Crystal	Space group	Case	Functional	Remark	Result	experimental value
NbO<sub>2</sub>F	R3, #146	-	r²SCAN	-	energy of formation -2.95 eV/atom	-
FrCuPuS<sub>3</sub>	Cmcm, #63	-	r2SCAN+rVV10	has imaginary modes; without LO-TO splitting	top optical phonon 319 cm-1	-
CaLaZn<sub>10</sub>	P6/mmm, #191	(20-23)-oriented surface	r²SCAN	-	surface energy 1.15 J/m2	-
Y<sub>4</sub>Si<sub>2</sub>O<sub>7</sub>S<sub>3</sub>	I4<sub>1</sub>/amd, #141	F-on-S substitution, at (0, 0.75, 0.12), Wyckoff 4a	HSE06	-	transition level above valence band (+1/0) 3.47 eV; transition level below conduction band (+1/0) 0.06 eV	-
AgIn<sub>5</sub>S<sub>8</sub>	P-42m, #111	-	r2SCAN+rVV10	-	mean phonon frequency (Ag) 67 cm-1; mean phonon frequency (In) 123 cm-1; mean phonon frequency (S) 246 cm-1	-
ZrSe<sub>3</sub>	P2<sub>1</sub>/m, #11	-	PBE+D3	-	lattice constant a 5.355 Å; lattice constant b 3.725 Å; lattice constant c 9.343 Å; cell angle β 97.37 degrees	a = 5.411, b = 3.749, c = 9.44 Å (on the paper's own axes)
ZnMnO<sub>2</sub>	I-42d, #122	-	r2SCAN+U and HSE06	signs depend on the cell's orientation	piezoelectric stress coefficient (e14) 0.71 C/m²; piezoelectric stress coefficient (e36) 0.79 C/m²	-
Ag<sub>5</sub>CdCl<sub>12</sub>	P-1, #2	-	r2SCAN+rVV10	-	effective density of valence states at 300 K 8.6e+20 per cm³; distance to the next valence band of its spin 0.04 eV	-
KBO<sub>2</sub>	R-3c, #167	300 K	r²SCAN	-	isochoric heat capacity 1.92 MJ/(m³ K)	-
CsGaS<sub>3</sub>	P2<sub>1</sub>/c, #14	-	r2SCAN+rVV10	-	highest phonon frequency 490 cm-1; mean phonon frequency 189 cm-1; Debye temperature of the mean phonon frequency 364 K; widest phonon gap 117 cm-1; zero point energy 35.2 meV/atom; isochoric specific heat at 298 K 0.379 J/(g K)	-
Sc2Pt3CuSi4	P-4m2	-	r²SCAN	metallic, and in good metals electrons carry most of the heat	bulk over shear modulus 3.33; longitudinal sound speed 5.03 km/s; transverse sound speed 2.33 km/s; mean sound speed 2.63 km/s; Debye temperature 311 K; minimum lattice thermal conductivity 0.85 W/(m K)	-
Ca6Cu2Ga	Immm	-	r²SCAN	-	electrons outside the atoms per formula unit 0.94	-
CsSrCO<sub>3</sub>F	P-6m2, #187	+0.75% (11-20) biaxial strain	r2SCAN+D3(BJ)-ATM	-	theoretical band gap 4.89 eV	-
Dy2CO	C2/c	-	Meep, on r2SCAN	-	wire-grid extinction ratio at 193 nm 41.5 dB; wire-grid transmittance at 193 nm 27 %	-
fluorite-type AuAl<sub>2</sub>	-	(311)-oriented surface, 12.7 Å thin film	PBEsol+D3	-	density of states within about 0.2 eV of the Fermi level 0.435 states/eV per atom	-
HgGa<sub>4</sub>P<sub>4</sub>Se	R3m, #160	Ga-site vacancy, at (0, 0, 0.59), Wyckoff 3a	HSE06	-	transition level above valence band (0/-1) 0.41 eV; transition level below conduction band (0/-1) 1.22 eV	-
Y<sub>8</sub>PdAu<sub>2</sub>	C2/m, #12	-	r²SCAN	-	cohesive energy 4.49 eV/atom; density 6.71 g/cm³; formation energy with spin-orbit coupling -0.520 eV/atom	-
Fm-3m NiSi2(111) on P42/mnm MgSb2O6(001)	-	-	r2SCAN+rVV10	this method failed a lab check: work of separation	work of separation 3.33 J/m²	-
LiCuMg<sub>3</sub>S<sub>4</sub>	R3m, #160	-	r²SCAN	-	density 3.04 g/cm³; energy above competing phases 26 meV/atom; cohesive energy 3.87 eV/atom	-
CaYPd<sub>8</sub>B<sub>2</sub>	P6/mmm, #191	-	r²SCAN	-	bulk modulus 146 GPa	-
quartz (SiO<sub>2</sub>)	P3<sub>2</sub>21, #154	P-on-Si substitution paired with a C-on-O substitution	PBE0	C_O–P_Si(-1) is lower with its parts further apart; C_O–P_Si(-3) has rearranged away from the named sites; the host may rearrange around C_O–P_Si(-3); C_O–P_Si(-3) may not be converged; at or just beyond a band edge in HSE06	transition level above valence band (-1/-3) 8.27 eV	-
YSi<sub>3</sub>N<sub>5</sub>	P2<sub>1</sub>2<sub>1</sub>2<sub>1</sub>, #19	vanadium-on-Y substitution	r2SCAN with HSE06 band edges	further charges may be stable	transition level above valence band (+1/0) 1.15 eV; transition level below conduction band (+1/0) 3.99 eV; transition level above valence band (0/-1) 2.61 eV; transition level below conduction band (0/-1) 2.54 eV; transition level above valence band (-1/-2) 4.76 eV; transition level below conduction band (-1/-2) 0.38 eV	-
YMo<sub>16</sub>O<sub>44</sub>	P1, #1	-	r2SCAN+U shifted to the HSE06 gap	-	refractive index at long wavelengths 2.52; electronic permittivity 6.37; refractive index at 589 nm 2.81; birefringence at long wavelengths 0.168; birefringence at 589 nm 0.423; onset of direct absorption at 1 per μm 1.46 eV	-
Ni<sub>2</sub>MnGa	P4/mmm, #123	-	r²SCAN	-	theoretical band gap 0.00 eV	Ni2MnGa (phase not stated): band gap = 0 eV (metallic, no gap)